As measured, PbTe (cubic NaCl type, Fm-3m, 8 atoms per cell, 300 K) is found to have a volume of the unit cell of 268.3 Å³. As measured, HC4N2OF3 (P21/c, 44 atoms per cell, 120 K, diffraction) is found to have a volume of the unit cell of 501.4 Å³. As measured, La2Rh7 (P63/mmc, 36 atoms per cell, diffraction) is found to have a volume of the unit cell of 634.7 Å³. As measured, NaBe4SbO7 (swedenborgite, P63mc, Z = 2, X-ray powder diffraction) is found to have a volume of the unit cell of 225.2 Å³.